DFT results

Task: estimate the r2SCAN meta-GGA result for Zr24Au10C12AsP [P21/m].
Answer: average volume per atom 16.9 Å^3/atom

Q: What does PBEsol+D3 give for β-acetonitrile (methyl cyanide) [Cmc2_1] (at a pressure of 3 GPa)?
A: The calculated E_g is 6.05 eV.

Task: estimate the r2SCAN meta-GGA result for KAgSeF6 [P312].
Answer: mean K Bader volume 21.1 Å3, mean Ag Bader volume 21.5 Å3, mean Se Bader volume 9.6 Å3 and mean F Bader volume 16.7 Å3

Task: estimate the r2SCAN+rVV10 with HSE06 band edges result for R-3m AgScO2(01-12) on I-42d SiO2(001), fit 2.
Answer: hole barrier from the film into the substrate 2.25 eV and electron barrier from the substrate into the film -2.05 eV

Q: What does r2SCAN+rVV10 give for In7Bi3 [Cmmm]?
A: The bare conduction-electron plasma energy E_p is 6.20 eV, the lowest principal unscreened plasma frequency is 5.38 eV, the lowest bulk plasmon energy is 11.51 eV, the plasmonic FOM (−Re ε/Im ε) at 633 nm is 1.6, the fraction of incident sunlight absorbed by an opaque specimen is 16 % and the daylight transmittance of a 10 nm film is 16 %.

Task: estimate the r2SCAN+rVV10 result for BiTi8O7(010) on top of Mo(100), fit 2.
Answer: separation work 3.91 J/m², closest atomic contact across the interface 2.16 Å and work function of the film minus that of the substrate -0.742 eV

Task: estimate the HSE06+SOC result for hole transport in Ag2CdSiTe3S [Cm].
Answer: Seebeck coefficient at 300 K and a carrier concentration of 1e+18 cm⁻³ 472 μV/K, Seebeck coefficient at 300 K and a carrier concentration of 1e+19 cm⁻³ 281 μV/K, Seebeck coefficient at 300 K and a carrier concentration of 1e+20 cm⁻³ 126 μV/K and Seebeck coefficient at 300 K and a carrier concentration of 1e+21 cm⁻³ 50 μV/K

Task: estimate the DD-RSH-CAM result for V_O in Hf3O3N2 [Cmcm] (8f site, fractional coordinates 0, 0.04, 0.12) (remark: further charges may be stable).
Answer: (−/2−) CTL above the VBM 5.13 eV and (−/2−) CTL below the CBM 0.28 eV

Task: estimate the r2SCAN+rVV10 result for InTe [P-6m2].
Answer: hydrostatic pressure coefficient of the energy gap -7.6 meV/GPa, calculated dE_g/d ln V 0.16 eV, calculated direct band gap deformation potential ∂E_g,dir/∂ln V 0.16 eV and bulk modulus −V(∂P/∂V) 21.2 GPa
Measurements on InTe (I4/mcm) find a bulk modulus of 28.7 GPa (high-pressure diffraction).

Task: estimate the DFT-LDA result for cobalt monoboride (CoB) [P-6m2] (at the lattice parameters of RuB).
Answer: lowest optical phonon frequency at Γ (imaginary shown as negative) 339.3 cm⁻¹

Task: estimate the r2SCAN meta-GGA result for double perovskite La2MgIrO6.
Answer: vibrational contribution to the free energy at 50 K 59 meV atom⁻¹, vibrational contribution to the free energy at 100 K 57 meV atom⁻¹, vibrational contribution to the free energy at 200 K 46 meV atom⁻¹, vibrational contribution to the free energy at 298 K 28 meV atom⁻¹, vibrational contribution to the free energy at 600 K -67 meV atom⁻¹ and vibrational contribution to the free energy at 1000 K -249 meV atom⁻¹

Q: What does r2SCAN+rVV10 give for Ga18.3In10.7Sn9.2O61.8 glass (remark: a learned potential made the glass; this method failed its lab check; its conductivities tend to be low)?
A: The thermal conductivity (Allen-Feldman, 100 K) is 0.460 W/m·K, the thermal conductivity (Allen-Feldman, 150 K) is 0.611 W/m·K, the thermal conductivity (Allen-Feldman, 200 K) is 0.715 W/m·K, the thermal conductivity (Allen-Feldman, 250 K) is 0.789 W/m·K, the thermal conductivity (Allen-Feldman, 400 K) is 0.904 W/m·K and the thermal conductivity (Allen-Feldman, 500 K) is 0.938 W/m·K.

Q: What does r2SCAN meta-GGA give for CuGa2Se4 [I-42m]?
A: The maximum ρλ over the transport axes is 42.3 ×10⁻¹⁶ Ω m².

Q: What does r2SCAN+SOC give for conduction-band electrons in bismuth pyrotitanate (Bi2Ti2O7) [C2/m]?
A: The Seebeck coefficient at 300 K and a carrier concentration of 1e+18 cm⁻³ is -498 μV/K, the Seebeck coefficient at 300 K and a carrier concentration of 1e+19 cm⁻³ is -304 μV/K, the Seebeck coefficient at 300 K and a carrier concentration of 1e+20 cm⁻³ is -143 μV/K and the Seebeck coefficient at 300 K and a carrier concentration of 1e+21 cm⁻³ is -57 μV/K.

Task: estimate the PBE0 result for the Nb_Zr–Hf_Zr complex in monoclinic zirconium oxide.
Answer: E_b ((Hf_Zr–Nb_Zr)^{•} formed from Hf_Zr^{×} + Nb_Zr^{•}, positive if bound) 0.01 eV, E_b ((Hf_Zr–Nb_Zr)^{×} formed from Hf_Zr^{×} + Nb_Zr^{×}, positive if bound) 0.00 eV and E_b ((Hf_Zr–Nb_Zr)′ formed from Hf_Zr^{×} + Nb_Zr′, positive if bound) 0.01 eV

Task: estimate the HSE06 hybrid DFT result for layered perovskite K2SrTa2O7.
Answer: calculated minimum direct energy gap 4.131 eV and harmonic mean of the directional hole effective masses 1.901 mₑ

Q: What does r2SCAN+rVV10 give for La4IrPdTe2 [P2/m]?
A: The volume magnetization μ_0M is 0.012 T and the Fermi-level spin polarization is -6 %.

Task: estimate the r2SCAN meta-GGA result for BeWN2 (10-10) [P6_3mc].
Answer: surface formation energy 2.49 J/m²

Q: What does r2SCAN meta-GGA give for Sc3Hf3FeTe2 [Amm2]?
A: The electronic density of states at the Fermi level N(E_F) is 0.71 per eV per atom.

Q: What does r2SCAN meta-GGA give for CaVSeO6 [P-31c]?
A: The electric field gradient V_zz at Ca is -1.14 ×10²¹ V/m², the EFG asymmetry parameter η at the Ca site is 0.17, the size of the Ca NMR quadrupolar coupling C_Q is 1.13 MHz, the max. NQR freq. (Ca) is 0.240 MHz, the electric field gradient V_zz at V is -7.45 ×10²¹ V/m² and the EFG asymmetry parameter η at the V site is 0.39.

Task: estimate the r2SCAN meta-GGA result for HfPd4Ga3 [R-3m].
Answer: average volume per atom 15.4 Å^3/atom

Task: estimate the r2SCAN meta-GGA result for YPd2O4 [I4_1/a].
Answer: heat of formation -1.81 eV/atom

Q: What does HSE06 hybrid DFT give for a randomly substituted solid solution of Zr(S0.628O0.372)2 [P-3m1] (remark: The cell didn't keep the structure that is given, since its atoms lie 0.35 Å (rms) from their sites, so its values are those of a distorted form)?
A: The calculated electronic band gap E_g with SOC included is 2.35 eV.

Q: What does r2SCAN meta-GGA give for Sr3Al3Ge2SbO14 [P321] (600 K)?
A: The a-axis phonon thermal conductivity κ_ph is 1.4 W/m·K, the lattice thermal conductivity κ_l in the b direction is 1.4 W/m·K and the κ_lat (c axis) is 1.8 W/m·K.

Task: estimate the r2SCAN meta-GGA result for AgPaSiO5 [C2/c].
Answer: r2SCAN band gap before spin-orbit correction 2.86 eV

Q: What does r2SCAN meta-GGA give for LaGa2Cu3O6 [C2/m]?
A: The average volume per atom is 12.9 Å^3/atom.

Task: estimate the r2SCAN meta-GGA result for TmZn2 [Imma] (remark: without LO-TO splitting).
Answer: highest optical phonon frequency at Γ 212 cm⁻¹

Task: estimate the r2SCAN meta-GGA result for Nb6RuPd [Pm-3].
Answer: ε_2^inter(0.5 eV) 107, ε_2^inter(0.75 eV) 79, ε_2^inter(1 eV) 67, ε_2^inter(1.25 eV) 65, ε_2^inter(1.5 eV) 51 and ε_2^inter(2 eV) 35

Task: estimate the HSE06+SOC result for hole transport in Zr2TiPd4Sb4 [I-42m].
Answer: peak relaxation-time-normalized power factor at 300 K 10 ×10¹⁰ W/(m K² s), peak relaxation-time-normalized power factor at 600 K 29 ×10¹⁰ W/(m K² s) and peak relaxation-time-normalized power factor at 900 K 47 ×10¹⁰ W/(m K² s)

Q: What does r2SCAN meta-GGA give for SrZn2WN4 [I-42m]?
A: The DOS effective mass m_d* of the conduction band is 0.79 mₑ, the 300 K effective density of conduction-band states N_C is 1.8e+19 cm⁻³, the energy distance from the lowest conduction band to the next is 0.98 eV, the hole effective mass is 1.1 mₑ, the m*_DOS,h is 2.3 mₑ and the N_V (300 K) is 8.7e+19 cm⁻³.

Task: estimate the r2SCAN shifted to the HSE06 gap result for NaAcW2O8 [I-4].
Answer: static refractive index n(0) 1.93, electronic contribution to the dielectric constant 3.73, n at 589 nm 1.97, static electronic birefringence 0.033, birefringence value (Δn) at λ = 589 nm 0.035 and V-number 39

Task: estimate the r2SCAN meta-GGA result for Sc5ON4 [Immm].
Answer: average volume per atom 11.3 Å^3/atom